First-principles data

Task: estimate the r²SCAN+U result for the random-alloy phase of CaxLa1−xVO3 (x = 0.5) (#62).
Answer: formation energy -3.12 eV/atom

Task: estimate the DFT (r2SCAN) result for Y6OsO12 (#148).
Answer: formation energy -3.34 eV/atom

Task: estimate the DFT (r2SCAN) result for YSc3In2N6 (#156).
Answer: formation energy -1.37 eV/atom

Task: estimate the r²SCAN+rVV10 result for C9H4ClNO4 (P21/c).
Answer: formation energy -0.19 eV/atom

Task: estimate the DFT (PBEsol) result for BeHgZnTe3 (Imm2).
Answer: formation energy -0.27 eV/atom

Task: estimate the r²SCAN+rVV10 result for Sm5Th3Sb8 (#166).
Answer: formation energy -1.33 eV/atom

Task: estimate the vdW-DF-cx result for Tl2SiTe3 (#62).
Answer: formation energy -0.15 eV/atom

Task: estimate the DFT (r2SCAN) result for FeCo8Ir2 (#12).
Answer: formation energy 0.02 eV/atom

Task: estimate the SCAN result for Cu2In (#227) (remark: doubtful: it includes the strain energy of another functional's geometry).
Answer: formation energy -0.04 eV/atom
As measured, Cu2In (η, P63/mmc) has a formation enthalpy of -24 kJ/mol, or -0.0829 eV/atom.

Task: estimate the DFT (r2SCAN) result for MgRh6Ge3P (#187).
Answer: formation energy -0.64 eV/atom

Task: estimate the DFT (r2SCAN) result for GdPt2Si2 (#129).
Answer: formation energy -1.15 eV/atom

Task: estimate the TM result for Ti2GaN (#166).
Answer: formation energy -1.25 eV/atom

Q: What does MACE-MPA-0 (machine-learned potential) give for Mo2ZrSe5Te (P3m1) (remark: doubtful: it includes the strain energy of another functional's geometry)?
A: The formation energy is -0.63 eV/atom.

Q: What does rVV10 give for ScBiS3 (#161) (remark: doubtful: it includes the strain energy of another functional's geometry)?
A: The formation energy is -1.26 eV/atom.

Q: What does DFT (r2SCAN) give for LiAgNp2O2Te2 (#115)?
A: The formation energy is -2.06 eV/atom.

Task: estimate the DFT (r2SCAN) result for BiF3 (Pnma).
Answer: formation energy -2.61 eV/atom
In the lab, it shows a formation enthalpy of -899.6 kJ/mol, or -2.331 eV/atom (solution calorimetry).

Task: estimate the r²SCAN+rVV10 result for YMg2Sb2 (#164).
Answer: formation energy -0.74 eV/atom

Q: What does DFT (r2SCAN) give for SrRu2Si2 (#139)?
A: The formation energy is -0.74 eV/atom.

Q: What does hybrid DFT (HSE06) give for KNaLaNbO5 (P4/nmm)?
A: The formation energy is -2.78 eV/atom.

Q: What does DFT (r2SCAN) give for orthorhombic K3SbS4?
A: The formation energy is -1.07 eV/atom.

Q: What does DFT (LDA) give for Zr3Pd4Bi2As2 (#121)?
A: The formation energy is -0.58 eV/atom.

Task: estimate the DFT (r2SCAN) result for Ti2Ir2GaAl (P-6m2).
Answer: formation energy -0.81 eV/atom

Q: What does r²SCAN+U give for Ti7O13 (#2)?
A: The formation energy is -3.27 eV/atom.
In experiments on Ti7O13 (P-1), the formation enthalpy is -6178 kJ/mol (298 K).

Task: estimate the DFT (PBE) result for B2 ZrRu (Pm-3m).
Answer: formation energy -0.65 eV/atom
Experimentally, it has a formation enthalpy of -137 kJ/mol (calorimetry).